Computed values

Zr4TiRh5 in P4/mmm by r2SCAN meta-GGA -> E_hull 98 meV atom⁻¹, atomisation energy per atom 6.25 eV atom⁻¹, D(E_F) 1.11 per eV per atom, unenhanced Sommerfeld coefficient γ 26.3 mJ/(mol K²), density ρ 9.05 g/cc
Li5Cu4P6 in Immm, No. 71 by r2SCAN meta-GGA -> E_hull 0.0 meV atom⁻¹, atomisation energy per atom 3.44 eV atom⁻¹, D(E_F) 0.22 per eV per atom, unenhanced Sommerfeld coefficient γ 7.8 mJ/(mol K²), density ρ 3.74 g/cc
BaIn2Bi2 in P63/mmc by r2SCAN+rVV10 -> E_hull 14 meV atom⁻¹, atomisation energy per atom 3.05 eV atom⁻¹, D(E_F) 0.008 per eV per atom, unenhanced Sommerfeld coefficient γ 0.095 mJ/(mol K²), density ρ 6.97 g/cc, heat of formation with spin-orbit effects included -0.514 eV atom⁻¹
Ti2Ru3Si in Cmmm by r2SCAN meta-GGA -> E_hull 68 meV atom⁻¹, atomisation energy per atom 6.34 eV atom⁻¹, D(E_F) 0.13 per eV per atom, unenhanced Sommerfeld coefficient γ 1.86 mJ/(mol K²), density ρ 8.64 g/cc
CeUN2H in P4/nmm, No. 129 by r2SCAN meta-GGA -> E_hull 7 meV atom⁻¹, atomisation energy per atom 5.66 eV atom⁻¹, D(E_F) 0.73 per eV per atom, unenhanced Sommerfeld coefficient γ 8.55 mJ/(mol K²), density ρ 9.87 g/cc, heat of formation with spin-orbit effects included -1.408 eV atom⁻¹
Sr2Pt4GeAs3 in P-4m2, No. 115 by r2SCAN meta-GGA -> E_hull 82 meV atom⁻¹, atomisation energy per atom 4.71 eV atom⁻¹, D(E_F) 0.53 per eV per atom, unenhanced Sommerfeld coefficient γ 12.6 mJ/(mol K²), density ρ 10.45 g/cc, heat of formation with spin-orbit effects included -0.809 eV atom⁻¹
Au3In2Sn2 in C2/m, No. 12 by r2SCAN meta-GGA -> E_hull 60 meV atom⁻¹, atomisation energy per atom 3.23 eV atom⁻¹, D(E_F) 0.36 per eV per atom, unenhanced Sommerfeld coefficient γ 5.95 mJ/(mol K²), density ρ 10.51 g/cc, heat of formation with spin-orbit effects included -0.160 eV atom⁻¹
CaNi2As2 in P4/nmm, No. 129 by r2SCAN meta-GGA -> E_hull 9 meV atom⁻¹, atomisation energy per atom 4.14 eV atom⁻¹, D(E_F) 0.57 per eV per atom, unenhanced Sommerfeld coefficient γ 6.70 mJ/(mol K²), density ρ 6.31 g/cc [measured: CaNi2As2 (I4/mmm): Sommerfeld coefficient 9.3 mJ/(mol K²) (from 2 to 10 K, from the heat capacity, on a single crystal)]
Ce2UTaN4 in P2/m, No. 10 by r2SCAN meta-GGA -> E_hull 33 meV atom⁻¹, atomisation energy per atom 6.64 eV atom⁻¹, D(E_F) 0.67 per eV per atom, unenhanced Sommerfeld coefficient γ 12.64 mJ/(mol K²), density ρ 11.28 g/cc, heat of formation with spin-orbit effects included -1.590 eV atom⁻¹
Ti3Ir3Ge2Si in P-62m, No. 189 by r2SCAN meta-GGA -> E_hull 0.0 meV atom⁻¹, atomisation energy per atom 6.20 eV atom⁻¹, D(E_F) 0.83 per eV per atom, unenhanced Sommerfeld coefficient γ 17.64 mJ/(mol K²), density ρ 11.09 g/cc, heat of formation with spin-orbit effects included -0.875 eV atom⁻¹
CuNiCo4S8 in F-43m, No. 216 by r2SCAN meta-GGA -> E_hull 2 meV atom⁻¹, atomisation energy per atom 4.17 eV atom⁻¹, D(E_F) 0.42 per eV per atom, unenhanced Sommerfeld coefficient γ 13.9 mJ/(mol K²), density ρ 4.93 g/cc
Sr2Ni5Ge4 in C2/m by r2SCAN meta-GGA -> E_hull 6 meV atom⁻¹, atomisation energy per atom 4.33 eV atom⁻¹, D(E_F) 0.50 per eV per atom, unenhanced Sommerfeld coefficient γ 12.9 mJ/(mol K²), density ρ 6.51 g/cc
Fe2NiCu in P4mm by r2SCAN meta-GGA -> E_hull 86 meV atom⁻¹, atomisation energy per atom 4.44 eV atom⁻¹, D(E_F) 0.67 per eV per atom, unenhanced Sommerfeld coefficient γ 6.28 mJ/(mol K²), density ρ 8.48 g/cc
Sc6CrS8 in I4/mmm, No. 139 by r2SCAN meta-GGA -> E_hull 68 meV atom⁻¹, atomisation energy per atom 5.42 eV atom⁻¹, D(E_F) 0.33 per eV per atom, unenhanced Sommerfeld coefficient γ 11.6 mJ/(mol K²), density ρ 3.45 g/cc
Ca4InN in Cmcm by r2SCAN+rVV10 -> E_hull 13 meV atom⁻¹, atomisation energy per atom 3.43 eV atom⁻¹, D(E_F) 0.35 per eV per atom, unenhanced Sommerfeld coefficient γ 4.92 mJ/(mol K²), density ρ 3.04 g/cc
Nb2Pd8Pt in C2/m by r2SCAN meta-GGA -> E_hull 16 meV atom⁻¹, atomisation energy per atom 5.07 eV atom⁻¹, D(E_F) 0.64 per eV per atom, unenhanced Sommerfeld coefficient γ 16.5 mJ/(mol K²), density ρ 12.19 g/cc, heat of formation with spin-orbit effects included -0.397 eV atom⁻¹
LaNiCu11 in C2/m, No. 12 by r2SCAN meta-GGA -> E_hull 40 meV atom⁻¹, atomisation energy per atom 4.01 eV atom⁻¹, D(E_F) 0.36 per eV per atom, unenhanced Sommerfeld coefficient γ 10.9 mJ/(mol K²), density ρ 8.65 g/cc
Ba4PdPtCl2 in P2/m, No. 10 by r2SCAN+rVV10 -> E_hull 28 meV atom⁻¹, atomisation energy per atom 4.26 eV atom⁻¹, D(E_F) 0.62 per eV per atom, unenhanced Sommerfeld coefficient γ 11.76 mJ/(mol K²), density ρ 5.66 g/cc, heat of formation with spin-orbit effects included -1.481 eV atom⁻¹
ScPu2Cl6 in C2/m, No. 12 by r2SCAN+rVV10 -> E_hull 100 meV atom⁻¹, atomisation energy per atom 4.40 eV atom⁻¹, D(E_F) 0.53 per eV per atom, unenhanced Sommerfeld coefficient γ 11.25 mJ/(mol K²), density ρ 5.30 g/cc, heat of formation with spin-orbit effects included -2.191 eV atom⁻¹
Gd4Cu2O in I4/mmm, No. 139 by r2SCAN meta-GGA -> E_hull 87 meV atom⁻¹, atomisation energy per atom 4.72 eV atom⁻¹, D(E_F) 0.85 per eV per atom, unenhanced Sommerfeld coefficient γ 14.14 mJ/(mol K²), density ρ 8.26 g/cc
Mg7Al13 in P-3m1 by r2SCAN meta-GGA -> E_hull 35 meV atom⁻¹, atomisation energy per atom 2.91 eV atom⁻¹, D(E_F) 0.31 per eV per atom, unenhanced Sommerfeld coefficient γ 14.8 mJ/(mol K²), density ρ 2.29 g/cc
KZrS2 in R-3m, No. 166 by r2SCAN meta-GGA -> E_hull 2 meV atom⁻¹, atomisation energy per atom 4.87 eV atom⁻¹, D(E_F) 0.41 per eV per atom, unenhanced Sommerfeld coefficient γ 3.84 mJ/(mol K²), density ρ 3.59 g/cc
MgIr2 in P63/mmc, No. 194 by r2SCAN meta-GGA -> E_hull 16 meV atom⁻¹, atomisation energy per atom 5.64 eV atom⁻¹, D(E_F) 0.73 per eV per atom, unenhanced Sommerfeld coefficient γ 5.13 mJ/(mol K²), density ρ 14 g/cc, heat of formation with spin-orbit effects included -0.328 eV atom⁻¹
Cu3MoS4 in P-43m, No. 215 by r2SCAN meta-GGA -> E_hull 83 meV atom⁻¹, atomisation energy per atom 4.09 eV atom⁻¹, D(E_F) 0.67 per eV per atom, unenhanced Sommerfeld coefficient γ 12.72 mJ/(mol K²), density ρ 4.25 g/cc
TiPd12Au3 in P4/mmm, No. 123 by r2SCAN meta-GGA -> E_hull 15 meV atom⁻¹, atomisation energy per atom 4.24 eV atom⁻¹, D(E_F) 0.99 per eV per atom, unenhanced Sommerfeld coefficient γ 37.3 mJ/(mol K²), density ρ 12.95 g/cc, heat of formation with spin-orbit effects included -0.231 eV atom⁻¹
Ca6Zn2Al in Immm, No. 71 by r2SCAN meta-GGA -> E_hull 19 meV atom⁻¹, atomisation energy per atom 2.28 eV atom⁻¹, D(E_F) 0.61 per eV per atom, unenhanced Sommerfeld coefficient γ 12.96 mJ/(mol K²), density ρ 2.38 g/cc
ScTa3Mn8 in Cm, No. 8 by r2SCAN meta-GGA -> E_hull 46 meV atom⁻¹, atomisation energy per atom 4.54 eV atom⁻¹, D(E_F) 0.68 per eV per atom, unenhanced Sommerfeld coefficient γ 19.3 mJ/(mol K²), density ρ 9.66 g/cc, heat of formation with spin-orbit effects included -0.063 eV atom⁻¹
Mg8Ir2In in Cm, No. 8 by r2SCAN meta-GGA -> E_hull 84 meV atom⁻¹, atomisation energy per atom 2.97 eV atom⁻¹, D(E_F) 0.36 per eV per atom, unenhanced Sommerfeld coefficient γ 9.2 mJ/(mol K²), density ρ 5.42 g/cc, heat of formation with spin-orbit effects included -0.198 eV atom⁻¹
Mg2Sn9O13 in C2/m, No. 12 by r2SCAN meta-GGA -> E_hull 120 meV atom⁻¹, atomisation energy per atom 4.57 eV atom⁻¹, D(E_F) 0.04 per eV per atom, unenhanced Sommerfeld coefficient γ 2.4 mJ/(mol K²), density ρ 6.05 g/cc, heat of formation with spin-orbit effects included -1.656 eV atom⁻¹
SrAg3Al3 in P21/m, No. 11 by r2SCAN meta-GGA -> E_hull 108 meV atom⁻¹, atomisation energy per atom 3.18 eV atom⁻¹, D(E_F) 0.27 per eV per atom, unenhanced Sommerfeld coefficient γ 4.48 mJ/(mol K²), density ρ 5.68 g/cc
Zr4Co2Al5 in P2/m, No. 10 by r2SCAN meta-GGA -> E_hull 126 meV atom⁻¹, atomisation energy per atom 4.98 eV atom⁻¹, D(E_F) 0.44 per eV per atom, unenhanced Sommerfeld coefficient γ 11.4 mJ/(mol K²), density ρ 5.25 g/cc
Ca2Pt3CuSn4 in P-4m2, No. 115 by r2SCAN meta-GGA -> E_hull 64 meV atom⁻¹, atomisation energy per atom 4.50 eV atom⁻¹, D(E_F) 0.40 per eV per atom, unenhanced Sommerfeld coefficient γ 9.4 mJ/(mol K²), density ρ 9.06 g/cc, heat of formation with spin-orbit effects included -0.664 eV atom⁻¹